Calculations on FeAu2InO6 (space group C2/c) with r²SCAN+U yield an electrons per atom (filled shells, Fe 3d) of 5.6, a band centre from the valence band top (filled shells, Fe 3d) of -6.32 eV, an electrons per atom (filled shells, Au 5d) of 8.8, a band centre from the valence band top (filled shells, Au 5d) of -4.09 eV, an electrons per atom (filled shells, In 5s) of 0.6 and a band centre from the valence band top (filled shells, In 5s) of -5.45 eV.
Calculations on cubic Mg4P6N12S (space group I-43m) with r2SCAN (remark: signs depend on the cell's orientation) yield a second-harmonic coefficient (d14) of 2.58 pm/V.
With r2SCAN, we obtain for rhombohedral Bi3O3(AsO4) (space group R3m) a computed least direct gap with spin-orbit coupling of 2.50 eV.
With HSE06, we obtain for CdHf2TeO8 (space group Cmmm) a computed least direct gap of 4.13 eV, a computed band gap with spin-orbit coupling of 3.79 eV and a computed least direct gap with spin-orbit coupling of 4.14 eV.
With r²SCAN with HSE06 band edges, we obtain for Mo vacancy in scheelite-type SrMoO4 (space group I41/a) a unpaired electrons (charge -6) of 0.00.
Calculations on β-Al0.5Ga1.5O3/β-Al1.25In0.5Ga0.25O3 on β-Al0.75Ga1.25O3(001) with a dielectric-dependent hybrid + SOC yield an electron barrier from the first layer into the second of 0.008 eV, a computed first layer's gap of 5.611 eV and a computed second layer's gap of 5.601 eV.
As measured, unstrained BaAl2O4 (P63) has a refractive index of 1.683 (at 589 nm). With HSE06+BSE, we obtain for monoclinic BaAl2O4 (barium monoaluminate) (space group C2) (uniaxial [001] strain of -3.6%, laterally clamped) a refractive index at 589 nm with excitons of 1.803.
Measurements on CaCrO4 (I41/amd) find a volume of 13.89 Å³/atom (diffraction). With r2SCAN, we obtain for orthorhombic CaCrO4 (calcium chromate) (space group Cmcm) a volume of 13.6 Å³/atom.
With PBEsol, we obtain for orthorhombic Sr2SnO3Se (space group Ama2) a volume of 20.2 Å³/atom.
With PBEsol+DMFT, we obtain for CaRhSi3 (space group I4mm) a largest lasting moment of a d shell in the paramagnet of 0.000 μB, a largest instantaneous moment of a d shell of 1.099 μB and a mass enhancement of the quasiparticles of 1.015.
Calculations on monoclinic PaRuIn (space group C2/m) with r2SCAN yield a quadrupole coupling size (In) of 170 MHz and a highest NQR line (In) of 26.2 MHz.
Calculations on trigonal CsSrPuCl6 (space group P-31c) with r²SCAN+U yield a volume of 39.5 Å³/atom.
Calculations on InGaO3 (space group R-3) with r2SCAN yield an elastic constant (C11) of 345 GPa, an elastic constant (C12) of 169 GPa, an elastic constant (C13) of 126 GPa, an elastic constant (C33) of 296 GPa, an elastic constant (C44) of 73.8 GPa and an elastic constant (C14) of 11.9 GPa.
With r²SCAN+SOC, we obtain for a (001)-oriented surface of orthorhombic PdAg2 (space group Pnma) (18.1 Å thick) (remark: doubtful: it includes the strain energy of another functional's geometry) a surface energy of 1.16 J/m2.
With PBEsol, we obtain for hexagonal Ti3RuAl3Sn2 (space group P-62m) a density of states within about 0.2 eV of the Fermi level of 0.749 states/eV per atom, a shear modulus (Hill average) of 47.01 GPa, a Young's modulus (Hill average) of 123.2 GPa, an elastic constant C11 of 155.6 GPa, an elastic constant C12 of 88.93 GPa and an elastic constant C13 of 78.37 GPa.
With r²SCAN+rVV10, we obtain for a (101)-oriented surface of chalcopyrite silver aluminium telluride (top layer Ag, then Te, from the bulk band edges) a surface ionization energy of 5.29 eV.
With r2SCAN, we obtain for the (110) surface of C15 HfW2 (space group Fd-3m) (ending in half a plane of W over HfW) a work function of 3.91 eV.
With r2SCAN, we obtain for tetragonal SrCaRu2Ge2 (space group P4mm) a volume of 21.9 Å³/atom.
Calculations on orthorhombic C10H8CdN6S2 (space group Cmce) with r²SCAN + SOC yield a r2SCAN gap with the coupling of 2.29 eV.
With r2SCAN, we obtain for orthorhombic Sr2Pd5Cu5 (space group Pmmm) a plasma frequency of 4.51 eV, a rms Fermi velocity of 6.62 ×10⁵ m/s, a resistivity times mean free path of 16.8 ×10⁻¹⁶ Ω m², a lowest plasma frequency of 4.32 eV, a highest plasma frequency of 4.62 eV and a resistivity times mean free path along best axis of 16.1 ×10⁻¹⁶ Ω m².
With r2SCAN, we obtain for tetragonal TiPd5Al (space group P4/mmm) an interband ε2 (0.5 eV) of 3.6, an interband ε2 (0.75 eV) of 10, an interband ε2 (1 eV) of 13, an interband ε2 (1.25 eV) of 20, an interband ε2 (1.5 eV) of 29 and an interband ε2 (2 eV) of 42.
With r2SCAN, we obtain for tetragonal LaIrPdSb2 (space group P4/nmm) a states at the Fermi level per eV per atom of its element (La 5d) of 0.44, a states at the Fermi level per eV per atom of its element (La 4f) of 0.11, a states at the Fermi level per eV per atom of its element (Ir 5d) of 0.29, a states at the Fermi level per eV per atom of its element (Pd 4d) of 0.23, a states at the Fermi level per eV per atom of its element (Sb 5s) of 0.038 and a states at the Fermi level per eV per atom of its element (Sb 5p) of 0.28.
Calculations on recoil-free γ-ray resonance absorption by tin-119 in tetragonal TiMoSn4 (space group I4/mcm) with r2SCAN yield an isomer shift against CaSnO3 or SnO2 (Sn) of 2.00 mm/s, a quadrupole splitting (Sn) of 1.50 mm/s, a field gradient Vzz (Sn) of -17.8 ×10²¹ V/m² and a field gradient's asymmetry (Sn) of 0.32.
Calculations on orthorhombic CrMo2Pd6Zn3 (space group Cmmm) with vdW-DF (remark: not the ground state) yield a density of states within about 0.4 eV of the Fermi level of 0.578 states/eV per atom, a spin polarisation near the Fermi level of 27.43 % and a largest spin moment on one atom of 3.144 μB.
With r²SCAN+rVV10, we obtain for tetragonal Ba2CaPd3Bi4 (space group P-4m2) a plasma frequency of 2.77 eV, a rms Fermi velocity of 4.31 ×10⁵ m/s, a resistivity times mean free path of 29.3 ×10⁻¹⁶ Ω m², a lowest plasma frequency of 1.52 eV, a highest plasma frequency of 3.21 eV and a resistivity times mean free path along best axis of 22.2 ×10⁻¹⁶ Ω m².
With r2SCAN, we obtain for orthorhombic TaV6W5 (space group Immm) a resistivity times mean free path along worst axis of 7.19 ×10⁻¹⁶ Ω m².
Experimentally, BiVO4 (C2/c) has a static permittivity of 68 (polycrystal, microwave measurement at 5 GHz). With PBEsol, we obtain for monoclinic BiVO4 (BVO) (space group C2) a static permittivity of 17.7.
With HSE06, we obtain for monoclinic Sn2Si3C3 (space group Pm) an elastic Debye temperature of 490.8 K.
Calculations on tetragonal Nb3P2 (space group P4/mbm) with PBEsol yield a density of states within about 0.2 eV of the Fermi level of 0.655 states/eV per atom.
Calculations on orthorhombic CaTiO3 (space group Pnma) with r2SCAN (remark: no self-trapped carrier was found) yield an electron self-trapping energy of 0.00 eV.
With r²SCAN+U, we obtain for orthorhombic Sr2PbNiO5 (space group Cmc2_1) a mean Bader charge (Sr) of 1.59 e, a mean Bader charge (Pb) of 1.98 e, a mean Bader charge (Ni) of 1.23 e and a mean Bader charge (O) of -1.28 e.
With HSE06, we obtain for monoclinic Ta12MoO33 (space group C2) a computed band gap of 3.73 eV.